Simulation summary

chalcopyrite CuAlS₂ (I-42d, tetragonal), S on the Al site | HSE06 | acceptor ionization energy (0/-) 1.12 eV | (0/-) acceptor level below the conduction band 2.04 eV | (-/2-) double acceptor level above the valence band 1.71 eV | (-/2-) double acceptor level below the conduction band 1.44 eV
baghdadite (Ca₃ZrSi₂O₉), Nb substitutional on Zr | r2SCAN with HSE06 band edges | number of unpaired spins in charge state +1 0.00 | number of unpaired spins in charge state 0 1 | number of unpaired spins in charge state -1 2 | number of unpaired spins in charge state -2 3
LaAg₃Ga₂ (C2/m, monoclinic) | r2SCAN | enthalpy of formation -0.33 eV per atom
Tl₄Ho₃PuS₈ (R-3m, rhombohedral) | r2SCAN+rVV10 shifted to the HSE06 gap | real part of the refractive index at 589 nm with the electric field perpendicular to c 2.56 | nc(589 nm) 2.58
Ba3B6O11(OH)2 (Pc) | r2SCAN | 11 component of the elastic stiffness tensor in Voigt notation 196 GPa | 12 component of the elastic stiffness tensor in Voigt notation 52.9 GPa | 13 component of the elastic stiffness tensor in Voigt notation 53.0 GPa | 22 component of the elastic stiffness tensor in Voigt notation 136 GPa | 23 component of the elastic stiffness tensor in Voigt notation 49.4 GPa | 33 component of the elastic stiffness tensor in Voigt notation 108 GPa
Zr6Ru7Al16 (Fm-3m) | r2SCAN | shear modulus 76.9 GPa | Young's modulus 198 GPa | Poisson's coefficient ν 0.29 | density ρ 6.03 g/cm3 | bulk modulus 158 GPa | universal elastic anisotropy index 0.70
KSc₂F₇ (Cmmm, orthorhombic), K self-interstitial, optimal growth conditions for forming the defect | r2SCAN with HSE06 band edges (remark: further charges may be stable) | E_form at the VBM (q = +1) -6.46 eV
LaRhO3 (Pnma), at 600 K | r2SCAN | phonon thermal conductivity in the a direction inside one 100 nm grain 2.7 W/m-K | κL along b in a single 100 nm grain 2.5 W/m-K | c-axis κph within one 100 nm crystallite 2.6 W/m-K
Al₄As₃P (Pm-3m, cubic) | rSCAN | mixing energy relative to AlAs and AlP in the Fm-3m structure 13.69 meV per atom
Ag₂GeS₃ (Cmc2₁, orthorhombic) | r2SCAN | volume per atom 22.4 Å³ per atom [expt.: volume = 22.06 Å³/atom (diffraction)]
Ce₂Ac₃UN₆ (C2/m, monoclinic) | r2SCAN | DOS at the Fermi level 0.30 per eV per atom
Cu₃Ag₃Zn₂ (Amm2, orthorhombic) | r2SCAN | dNN(Cu–Zn) 2.59 Å | dNN(Ag–Zn) 2.64 Å | dNN(Cu–Ag) 2.66 Å
La₆IrSe₅ (C2/m, monoclinic) | r2SCAN+rVV10 | shear modulus 30.4 GPa | Young's modulus 79.1 GPa | Poisson's coefficient ν 0.30 | density ρ 6.95 g/cm3 | bulk modulus 65.9 GPa
cubic ZnSe, Al substitutional on Zn neighboring the Se vacancy | r2SCAN | metastable (3+/2+) triple donor level above the valence band 0.44 eV | metastable (2+/+) double donor level above the valence band 0.37 eV
BeGaAlTe₄ (I-4, tetragonal) | evGW0@r2SCAN | computed E_gap 2.09 eV
Ag₂Zr(SeO₃)₂F₂ (Cmce, orthorhombic), Tm substitutional on Ag, position 8d, fractional coordinates 0.22, 0, 0, host decomposition products as chemical reservoirs | r2SCAN with HSE06 band edges (remark: further charges may be stable) | formation energy for EF in the middle of the band gap 3.12 eV
GeSi₅ (I-4m2, tetragonal) | r2SCAN+rVV10 | magnetic moment 0.00 Bohr magnetons per atom
VNiIr₂ (P4/mmm, tetragonal) | r2SCAN | Curie temperature TC 91 K | mean-field ordering temperature 106 K | Curie-Weiss temperature θCW 106 K | bandwidth of the spin-wave dispersion 272 meV
LaAu4Cd2 (I4/mmm) | r2SCAN | DOS at the Fermi level 0.41 per eV per atom
Mg₃BiN (Pm-3m, cubic) | r2SCAN | me* (DOS) 0.48 m_e | electron effective density of states (Nc) at 300 K 8.4e+18 cm^-3 | energy difference between the first and second conduction bands 1.21 eV | hole mass 0.36 m_e | density of states effective mass of holes 0.96 m_e | effective valence band density of states (300 K) 2.4e+19 cm^-3
WSTe (Pmma, orthorhombic), ultrathin sheet, 2-layer stack | HSE06+D3 | cleavage energy Ecl 0.38 J m-2
Ba₂Ca₂As₂O (I4/mmm, tetragonal), negative charge carriers (e⁻) | r2SCAN + SOC (remark: The undoped crystal's own electrons and holes change the coefficient by 10 μV/K or more up to 10¹⁸ per cm³ at 900 K, and the second set's often at heavier doping and lower temperature too. Those values hang on the gap, and on giving electrons and holes the same relaxation time. r2SCAN usually makes a gap too narrow. HSE06 gives these bands a gap of 0.97 eV) | 900 K Seebeck coefficient when doped to 1e+18 carriers per cubic centimeter -376 μV K⁻¹ | 900 K Seebeck coefficient when doped to 1e+19 carriers per cubic centimeter -310 μV K⁻¹ | 900 K Seebeck coefficient when doped to 1e+20 carriers per cubic centimeter -141 μV K⁻¹
WSnS4 (C2/m), sheet, 4 layers | SCAN+rVV10 | average DOS within approximately ±0.2 eV of the Fermi level 0.262 states/eV per atom
B1 GaN, biaxially strained by +0.75% in the (110) plane | HSE06 | computed Eg^dir 4.003 eV | total energy per atom referenced to zero strain 1.868 meV per atom | direction-averaged in-plane stress σip (positive for tension) 4.262 GPa [expt.: unstrained GaN (P63mc): band gap = 3.4 eV (bulk)]
YAgSe₂ (P-42₁m, tetragonal) | r2SCAN | pressure derivative of the band gap -11.7 meV/GPa | computed slope of Eg versus the natural logarithm of volume 0.68 eV | computed dE_g^dir/d ln V 0.68 eV | bulk modulus 58.6 GPa
Zr₂Ir (I4/mcm, tetragonal) | r2SCAN | width of the photon-energy range with indefinite permittivity 0.00 eV | C* value in CIELAB colour space 5 | L* 79 | a* -3 | b* component in CIE L*a*b* color space 4 | minimum ħω_p over polarizations 3.39 eV
Ca₂Cu (Pnma, orthorhombic) | r2SCAN | average DOS within approximately ±0.4 eV of the Fermi level 0.673 states/eV per atom
3R-NbSe₂ (R3m, rhombohedral) | r2SCAN+rVV10 | average DOS within approximately ±0.2 eV of the Fermi level 0.920 states/eV per atom | average Fermi velocity 2.336 10⁵ m/s
Ag3CuS2 (R-3m) | r2SCAN+rVV10 | enthalpy of formation -0.04 eV per atom
Ag₂Cr₂SnS₆ (C2/m, monoclinic), 600 K | r2SCAN | ω at 50% κph accumulation 66 cm-1 | ω at 90% κph accumulation 155 cm-1
melt-quenched amorphous CaAlSiOx (Ca:Al:Si = 40:33:27) | r2SCAN+rVV10 (remark: a learned potential made the glass) | electronic contribution to the dielectric constant 2.74 | εs 9.21
Sr₂HFBr₂ (P-4m2, tetragonal) | r2SCAN | harmonic average of the effective mass of holes over crystal directions 1.414 m_e